DFT results

UAs2 (uranium diarsenide) [P4/nmm, tetragonal]
functional: DFT-r2SCAN
net moment: 0.0 μB per atom

ScAlSe3 [Pnma, orthorhombic], 300 K
functional: r2SCAN+rVV10
median speed (heat carriers along the best direction): 1.8 km/s
median lifetime (heat carriers along the best direction): 21 ps

Rb3Ag2CeBr9 [C2/m, monoclinic]
functional: r2SCAN+rVV10
nearest neighbours (Ag–Br): 2.69 Å
nearest neighbours (Ce–Br): 2.79 Å
nearest neighbours (Rb–Br): 3.40 Å

LaPd2Ge2 [I4/mmm]
functional: DFT-r2SCAN
shear modulus: 42.7 GPa
Young's modulus: 114 GPa
Poisson ratio: 0.33
density: 8.48 g/cm³
hydrostatic bulk modulus: 113 GPa
universal anisotropy index: 0.30

FrRbBr2 [R-3m, rhombohedral]
functional: r2SCAN+rVV10
mean electron mass: 0.36 electron masses

InGaP2 (112) [zincblende (110)]/MgGeAs2 (110) interface
functional: r2SCAN+rVV10
remark: not checked against measurements
valence offset (film less substrate): 0.00 eV
conduction offset (film less substrate): 0.16 eV

a-Ta0.74Sr0.21Hf0.05O2.16
functional: r2SCAN+rVV10
remark: a learned potential made the glass
density: 7.284 g/cm³
Young's modulus: 86.876 GPa
mean coordination of the cations: 6.133
mean bond length: 2.146 Å
formation energy: -3.167 eV/atom

PbO2 (plumbic oxide) [Pnma, orthorhombic]
functional: DFT-r2SCAN
bulk over shear modulus: 2.71
longitudinal sound speed: 4.09 km/s
transverse sound speed: 2.03 km/s
mean sound speed: 2.28 km/s
Debye temperature: 287 K
minimum lattice thermal conductivity: 0.81 W/(m K)

amorphous Si44Al30Y26 oxynitride with 23% N
functional: DFT-r2SCAN
remark: a learned potential made the glass
formation energy: -2.747 eV/atom

Mn6Co7 [R-3m, rhombohedral]
functional: PBEsol+DMFT
remark: doubtful: the result may owe much to the strain of another method's geometry
largest lasting moment of a d shell in the paramagnet: 3.461 μB
largest instantaneous moment of a d shell: 3.643 μB

Na3MnH6 [R-3], -1.2% biaxial strain in the (11-20) plane
functional: DFT-r2SCAN
remark: without LO-TO splitting
top optical phonon: 1800 cm⁻¹

Mg3CdZn2S6 [Cm]
functional: DFT-r2SCAN
mean electron mass: 0.24 electron masses

(001) FePt2 surface [I4/mmm, tetragonal], film 22.6 angstroms in thickness
functional: DFT-HSE06
density of states within about 0.2 eV of the Fermi level: 0.408 states/eV per atom
spin polarisation near the Fermi level: -32.24 %
largest spin moment on one atom: 3.537 μB

ordered K0.5Na0.5SrCl3 [R3, rhombohedral], -0.8% biaxial strain parallel to (10-10)
functional: PET-OMAD-S (machine-learned potential)
volume: 30 Å³ per atom

chalcopyrite silver gallium disulfide [I-42d, tetragonal]
functional: B3LYP
volume: 23 Å³ per atom
experiment: volume 21.15 Å³/atom (diffraction)

SrCuO2 [Cmcm, orthorhombic]
functional: Boltzmann equation in r2SCAN+U
remark: without scattering by spins
ratio of the lattice thermal conductivity in r2SCAN+U at 300 K in the best direction to that in the worst: 2.1
lattice thermal conductivity in r2SCAN+U at 300 K in the worst direction: 5.24 W/(m K)
mean lattice thermal conductivity at 300 K by the Boltzmann equation in r2SCAN+U: 7.62 W/(m K)

Ir (001)/TiO2-terminated cubic perovskite-type SrTiO3 (001) stack
functional: r2SCAN+rVV10
remark: this method failed a lab check: a work of adhesion's change between two substrates
work of separation: 1.96 J/m²
work of adhesion (at most twice the metal's surface energy): 1.96 J/m²
contact angle: 117 degrees

MgHg2ZnSe4 [R3m], +2.4% uniaxial strain along [0001]
functional: rVV10
energy relative to the unstrained cell: 2.806 meV/atom
uniaxial stress, positive in tension: 1.345 GPa

Ag3In(AsO4)2 [C2/m, monoclinic]
functional: DFT-HSE06
calculated band gap: 2.0 eV

LuTaO4 (010) with a V2AlC (0001) overlayer
functional: r2SCAN+rVV10
shortest distance across: 1.99 Å
interface dipole: 0.562 eV

CsRbCdH4 [Cmcm]
functional: DFT-r2SCAN
energy of formation: -0.2 eV per atom

K2TlRhF6 [Fm-3m, cubic]
functional: r2SCAN+SOC
valence split off energy: 0.24 eV
valence spin splitting: 0.00 meV
valence spin splitting coefficient α: 0.00 eV Å
conduction spin splitting: 0.00 meV
conduction spin splitting coefficient α: 0.00 eV Å

K2(OH)Br [P2_1/m, monoclinic], F_{O}, growth conditions giving the lowest defect formation energy
functional: r2SCAN with HSE06 band edges
formation energy with Fermi level at valence band top (charge 0): 3.26 eV
formation energy with Fermi level at valence band top (charge -1): 6.73 eV

Ag2CdSnSe2S2 [Fmm2, orthorhombic]
functional: r2SCAN+rVV10
mean on site force constant (Ag): 51 N/m
mean on site force constant (Cd): 85 N/m
mean on site force constant (Sn): 199 N/m
mean on site force constant (Se): 118 N/m
mean on site force constant (S): 126 N/m